DFT results

HSE06 run on Ga2GeO5 in Pnnm finished: calculated smallest direct gap = 4.409 eV
HSE06 run on rhombohedral Lu₈O₈H₇F in #160, at 15 GPa finished: calculated smallest direct gap = 4.374 eV, hole mass (harmonic mean over directions) = 1.119 m_e
CAM-B3LYP run on orthorhombic rubidium palladium sulfide Rb₂PdS₂ in #71 finished: calculated smallest direct gap = 5.801 eV
HSE06 run on baddeleyite-type TiO2 in P21/c, +4.5% shear strain between [100] and [010] finished: calculated smallest direct gap = 3.951 eV; vs observed: unstrained TiO2 (anatase, I41/amd): smallest direct gap = 3.98 eV (experiment quoted from earlier work)
rMGGAC run on orthorhombic Al₂OTe₂ in #44 finished: calculated smallest direct gap = 3.325 eV
LDA run on trigonal magnesium zinc sulfide Mg₂ZnS₃ in #164, on the lattice of Mg2ZnSe3 finished: calculated smallest direct gap = 1.653 eV
HSE06 run on tetragonal PbGeO₄ in #113 finished: calculated smallest direct gap = 1.082 eV
HSEsol+SOC run on monoclinic Si₄Ge₃Sn in #6 finished: calculated smallest direct gap = 0.386 eV